tetragonal Cs₂Rb₂OBr₂ [I4/mmm] by a learned potential, quasi-harmonic to first order, at constant pressure, on a structure that the potential relaxed and DFT didn't → constant-pressure heat capacity at 300 K from a machine-learning potential 177.8 J/(mol K)
B1 ScSe by PET-OMAD, harmonic (on a structure that the potential relaxed and DFT didn't) → upper edge divided by lower edge of the lowest-frequency gap in the phonon spectrum computed with a machine-learning force field (1 without a gap) 1, ZPE (MLIP) 31.7 meV per atom, vibrational entropy at 298 K from a machine-learning potential 65.0 J/(mol K), harmonic phonon heat capacity at 298 K calculated with a machine-learned potential 46.8 J/(mol K)
orthorhombic Li₂ZnO₂ [Fdd2] by a learned potential, harmonic, at constant volume, on a structure that the potential relaxed and DFT didn't → harmonic phonon heat capacity at 298 K calculated with a machine-learned potential 91.5 J/(mol K)
orthorhombic TaSbO₄F₂ [Ima2] by PET-OMAD, quasi-harmonic to first order, at constant pressure (on a structure that the potential relaxed and DFT didn't) → constant-pressure heat capacity at 300 K from a machine-learning potential 154.4 J/(mol K)
monoclinic KCu₆As₃ [Cm] by PBEsol, quasi-harmonic to first order, at constant pressure → constant-pressure heat capacity at 300 K calculated with PBEsol 246 J/(mol K)
BeTe [F-43m] by PET-OMAD-S (machine-learned potential) → linear CTE α_avg (300 K) 7.019 ppm/°C, heat-capacity-weighted average of the mode Grüneisen parameters at 300 K 0.798, isobaric heat capacity C_p at T = 300 K 41.26 J/(mol K), standard entropy at 298.15 K 53.10 J/(mol K); vs expt.: linear thermal expansion coefficient = 7.66 10⁻⁶/K (300 K, handbook value)
rhombohedral NaYO₂ [R3̄m] by PET-OMAD-S (machine-learned potential) → min. optical phonon freq. at Γ (imag. as negative) 125.2 cm^-1, linear CTE α_avg (300 K) 15.02 ppm/°C, linear thermal expansivity normal to the c-axis at 300 K 9.664 ppm/°C, linear expansion coefficient α_∥c at 300 K 25.72 ppm/°C, heat-capacity-weighted average of the mode Grüneisen parameters at 300 K 1.397, isobaric heat capacity C_p at T = 300 K 86.80 J/(mol K)
monoclinic Te₁₁Cl₂ [C2] by PET-MAD, harmonic (on a structure that the potential relaxed and DFT didn't) → upper edge divided by lower edge of the lowest-frequency gap in the phonon spectrum computed with a machine-learning force field (1 without a gap) 1.19, ZPE (MLIP) 17.9 meV per atom, vibrational entropy at 298 K from a machine-learning potential 633 J/(mol K), harmonic phonon heat capacity at 298 K calculated with a machine-learned potential 317 J/(mol K)
2H-Ag by GGA-PBEsol → standard entropy at 298.15 K 41.78 J/(mol K); vs expt.: Ag (native silver, Fm-3m): standard entropy = 42.55 J/(mol K) (298 K)
tetragonal Cs₃CrO₄F [I4/mcm] by PET-MAD, harmonic (on a structure that the potential relaxed and DFT didn't) → upper edge divided by lower edge of the lowest-frequency gap in the phonon spectrum computed with a machine-learning force field (1 without a gap) 1.08, ZPE (MLIP) 48.0 meV per atom, vibrational entropy at 298 K from a machine-learning potential 320.4 J/(mol K), harmonic phonon heat capacity at 298 K calculated with a machine-learned potential 188.1 J/(mol K)
ZrScN2 [P4/mmm] by PET-OMAD-S (machine-learned potential) → linear CTE α_avg (300 K) 6.082 ppm/°C, heat-capacity-weighted average of the mode Grüneisen parameters at 300 K 1.505, isobaric heat capacity C_p at T = 300 K 76.32 J/(mol K), standard entropy at 298.15 K 63.76 J/(mol K)
hexagonal La₂Os₂I [P6₃/mmc], element: Os by PBEsol, harmonic, at constant volume → isochoric heat capacity at T = 298 K from harmonic lattice dynamics (DFT-PBEsol) 123.0 J/(mol K)
trigonal SrZn₂N₂ [P3̄m1] by GGA-PBEsol → standard entropy at 298.15 K 124.25 J/(mol K)
SnTe [R3m] by GGA-PBEsol → linear CTE α_avg (300 K) 18.63 ppm/°C, linear thermal expansivity normal to the c-axis at 300 K 18.37 ppm/°C, heat-capacity-weighted average of the mode Grüneisen parameters at 300 K 1.994, isobaric heat capacity C_p at T = 300 K 50.86 J/(mol K), standard entropy at 298.15 K 100.04 J/(mol K); vs expt.: SnTe (Fm-3m): linear thermal expansion coefficient = 21.3 10⁻⁶/K (298 K), standard entropy = 101 J/(mol K) (298 K); SnTe (NaCl type, Fm-3m): heat capacity = 12 cal/(mol K) (300 K)
hexagonal Nb₃Te₄ [P6₃/m] by a learned potential, quasi-harmonic to first order, at constant pressure, on a structure that the potential relaxed and DFT didn't → constant-pressure heat capacity at 300 K from a machine-learning potential 168.0 J/(mol K)
tetragonal RbKCl₂ [P4/mmm] by PET-OMAD-S (machine-learned potential) → linear CTE α_avg (300 K) 39.80 ppm/°C, heat-capacity-weighted average of the mode Grüneisen parameters at 300 K 1.624, isobaric heat capacity C_p at T = 300 K 103.44 J/(mol K), standard entropy at 298.15 K 182.12 J/(mol K)
cubic CaMg₃O₄ [Pm3̄m] by GGA-PBEsol → linear CTE α_avg (300 K) 13.51 ppm/°C, heat-capacity-weighted average of the mode Grüneisen parameters at 300 K 1.871, isobaric heat capacity C_p at T = 300 K 162.96 J/(mol K), standard entropy at 298.15 K 140.64 J/(mol K)
BaAgSb [P63/mmc] by GGA-PBEsol → min. optical phonon freq. at Γ (imag. as negative) 53.93 cm^-1, linear CTE α_avg (300 K) 14.07 ppm/°C, linear thermal expansivity normal to the c-axis at 300 K 13.09 ppm/°C, linear expansion coefficient α_∥c at 300 K 16.04 ppm/°C, heat-capacity-weighted average of the mode Grüneisen parameters at 300 K 1.343, isobaric heat capacity C_p at T = 300 K 74.70 J/(mol K)
rhombohedral Cs₄MnZr₂Cl₁₂ [R3̄m] by a learned potential, quasi-harmonic to first order, at constant pressure, on a structure that the potential relaxed and DFT didn't → constant-pressure heat capacity at 300 K from a machine-learning potential 481 J/(mol K)
NbP2 [C2/m] by GGA-PBEsol → linear CTE α_avg (300 K) 5.246 ppm/°C, heat-capacity-weighted average of the mode Grüneisen parameters at 300 K 1.139, isobaric heat capacity C_p at T = 300 K 64.23 J/(mol K), standard entropy at 298.15 K 62.52 J/(mol K)
delta′-LiAl₃ by GGA-PBEsol → linear CTE α_avg (300 K) 17.79 ppm/°C, heat-capacity-weighted average of the mode Grüneisen parameters at 300 K 1.547, isobaric heat capacity C_p at T = 300 K 91.84 J/(mol K), standard entropy at 298.15 K 97.44 J/(mol K)
SrMn2O4 [Ama2] by a learned potential, harmonic, at constant volume, on a structure that the potential relaxed and DFT didn't → harmonic phonon heat capacity at 298 K calculated with a machine-learned potential 136.5 J/(mol K)
hexagonal TiB₂, at 2.5 GPa by GGA-PBEsol → standard entropy at 298.15 K 26.646 J/(mol K); vs expt.: TiB2 (AlB2 type, P6/mmm) at ambient pressure: standard entropy = 28.49 J/(mol K) (298 K)
hexagonal Lu₂Rh₃Ge [P6₃/mmc] by PBEsol, harmonic, at constant volume → isochoric heat capacity at T = 298 K from harmonic lattice dynamics (DFT-PBEsol) 143.4 J/(mol K)